DFT results

Task: estimate the HSE06 result for Sr₂GaRuO₆ [I4/m].
Answer: theoretical band gap 2.28 eV

Q: What does r2SCAN+rVV10 give for C₈H₆O₄S₂W [P1̄]?
A: The electron effective mass is 6.10 m_e.

Task: estimate the r2SCAN result for Ba3Ir2Si4 [C2/m].
Answer: nearest neighbours (Ir–Si) 2.39 Å and nearest neighbours (Ba–Si) 3.34 Å

Q: What does LDA give for RhPt₂Pd [P4/mmm]?
A: The volume is 14.3 Å³/atom.

Q: What does MACE-MPA-0 (machine-learned potential) give for TiSn₂O₆ [P3̄1m] (P3̄1m atomic arrangement with 33% mixed pairs)?
A: The formation energy is -2.19 eV/atom.

Q: What does r2SCAN+rVV10 give for Rb₂PrDyTe₄ [P2/m]?
A: The electron mass (along b) is 0.42 m_e, the electron mass (at 2° from a) is 0.48 m_e and the electron mass (at 2° from the normal to the ab plane) is 0.78 m_e.

Task: estimate the PBEsol result for Pt4In [Imma] (remark: without LO-TO splitting).
Answer: highest zone-center phonon 199 cm-1

Q: What does r2SCAN+rVV10 give for La₂FeCo [R3m] (remark: metallic, and in good metals electrons carry most of the heat)?
A: The bulk over shear modulus is 5.85, the longitudinal sound speed is 2.56 km/s, the transverse sound speed is 0.96 km/s, the mean sound speed is 1.08 km/s, the Debye temperature is 109 K and the minimum lattice thermal conductivity is 0.28 W/(m K).

Task: estimate the LDA result for TiFeCoSi [F4̄3m] (remark: doubtful: the smearing may have much effect on the result).
Answer: magnetic moment 0.23 μB/atom
In experiments on it, the saturation moment per atom is 0.3108 μB (magnetometry).

Task: estimate the r2SCAN result for ScZr2Sn [Cmcm].
Answer: elastic constant (C44) 43.8 GPa, elastic constant (C55) 63.7 GPa and elastic constant (C66) 45.8 GPa

Task: estimate the r2SCAN+rVV10 result for CsEuCl3 [Pm-3m].
Answer: electron effective mass 0.41 m_e

Q: What does r2SCAN+U and HSE06 give for orthorhombic CrVO₄?
A: The electronic permittivity is 4.61, the ionic permittivity is 4.33, the refractive index is 2.15, the birefringence is 0.071, the reflectance below the gap is 0.133 and the electronic polarisability is 9.01 Å³ per formula unit.